First-principles data

* C11H10Br2O3 [P21]: r2SCAN+rVV10 formation energy per atom -0.17 eV per atom
* LuTiGe [P4/nmm, No. 129]: r2SCAN electric field gradient V_zz at Lu -9.02 ×10²¹ V/m², Lu-site field-gradient asymmetry parameter 0.00, magnitude of the Lu quadrupole coupling constant 762 MHz, max. NQR freq. (Lu) 163 MHz, electric field gradient V_zz at Ti -0.27 ×10²¹ V/m², Ti-site field-gradient asymmetry parameter 0.00
* Y4NiIn3 [P4/mmm]: r2SCAN formation energy per atom -0.54 eV per atom
* YRhAl3 [Pnma]: r2SCAN wavelength of the reflectance dip 500 nm, reflectance at the dip 40 %
* NH₄GdP₄O₁₂ [C2/c, No. 15]: r2SCAN average volume per atom 11.0 A^3/atom [lab value: volume = 11.09 Å³/atom (293 K, diffraction)]
* Rb₄LiCe₃Se₈ [R3̄m, No. 166]: r2SCAN+rVV10 intraband plasma frequency 0.10 eV, √⟨v_F²⟩ 0.09 ×10⁵ m/s, electrical resistivity times electron MFP 540 ×10⁻¹⁶ Ω m², lowest free-carrier plasma energy 0.02 eV, Drude plasma energy (maximum over directions) 0.12 eV, figure of merit ρλ along the optimal transport axis 367 ×10⁻¹⁶ Ω m²
* SrRu2GeN [Cmcm]: r2SCAN elastic tensor component C11 173 GPa, elastic tensor component C12 107 GPa, elastic tensor component C13 121 GPa, elastic tensor component C22 307 GPa, elastic tensor component C23 102 GPa, elastic tensor component C33 228 GPa
* wurtzite zinc(II) oxide [P6₃mc, No. 186], interstitial Br diffusion, q=-1: r2SCAN 3D migration energy barrier E_m 0.95 eV
* Ba₃Sn₂ [P4₃2₁2, No. 96]: r2SCAN Fröhlich coupling constant α for electrons 0.662, polaron binding energy E_pol (electron) 7.7 meV, electron polaron mass 1.1 m_e, average ħω_LO 12 meV
* Be₂AmSi₂O₇ [Pmn2₁, No. 31]: r2SCAN μ_0M_s 0.64 T
* CuCo₃(PO₄)₄(101̄) surface [Pm, No. 6], terminated by 2 O over O and Co: r2SCAN work function φ 8.18 eV
* type-II clathrate germanium, Cuᵢ, optimal growth conditions for forming the defect: r2SCAN with HSE06 band edges formation energy ΔE_f with the Fermi level at the center of the bandgap 0.60 eV
* Nb₂VMn₃Al₆ [Imm2, No. 44]: PBEsol bulk modulus K 175 GPa
* Ni12GeSb3 [P4/mmm]: r2SCAN width of the energy range where the principal components of Re ε differ in sign 0.00 eV, average interband contribution to Im(ε) in the 800–2500 nm range 39
* Gd2Co7-type La₂Ni₇(0001) surface, terminated by a half layer of Ni over La: r2SCAN surface energy 1.12 J/m^2
* CsRb₄K₃F₈ [R3̄m, No. 166]: r2SCAN shifted to the HSE06 gap static index of refraction (electronic only) 1.44, ε_inf 2.06, refractive index at 589 nm 1.44, optical birefringence (λ → ∞) 0.000, birefringence value (Δn) at λ = 589 nm 0.000, V_d 90
* Rb2PtH4 [I4/mmm]: HSE06+BSE lowest dipole-allowed exciton energy 2.308 eV
* Ca₄NiO₆ [R3̄c, No. 167], Ni_Ca, 6a (0, 0, 0.25): r2SCAN with HSE06 band edges (remark: further charges may be stable) (2+/+) double donor level above the valence band 0.85 eV, (2+/+) double donor level below the conduction band 2.19 eV
* BaBiRuO₆ [P312, No. 149]: r2SCAN magnetic moment per atom 0.00 μB per atom
* BaAlSn [P6₃/mmc, No. 194]: r2SCAN bare conduction-electron plasma energy E_p 2.57 eV, minimum Drude plasma frequency over polarization directions 2.40 eV, energy of the lowest-lying plasmon 10.76 eV, solar absorptance of an opaque sample 57 %, luminous transmittance of a 10 nm thick film 27 %, width of the energy range where the principal components of Re ε differ in sign 0.00 eV
* Mn2Ni5Zn2 [C2/m]: r2SCAN electric field gradient V_zz at Mn 1.08 ×10²¹ V/m², Mn-site field-gradient asymmetry parameter 0.68, magnitude of the Mn quadrupole coupling constant 8.65 MHz, max. NQR freq. (Mn) 2.41 MHz, electric field gradient V_zz at Zn -2.51 ×10²¹ V/m², Zn-site field-gradient asymmetry parameter 0.23
* Na₃BiSe₃(100) surface [P2₁3, No. 198]: r2SCAN+rVV10 valence band maximum below the vacuum level 5.01 eV
* La2Mg17 [P63/mmc]: r2SCAN elastic tensor component C11 81.2 GPa, elastic tensor component C12 23.2 GPa, elastic tensor component C13 15.7 GPa, elastic tensor component C33 89.3 GPa, elastic tensor component C44 29.3 GPa
* MgNi6Zn5 [Immm]: r2SCAN average Bader volume of Mg 4.9 Å^3, average Bader volume of Ni 13.1 Å^3, average Bader volume of Zn 11.7 Å^3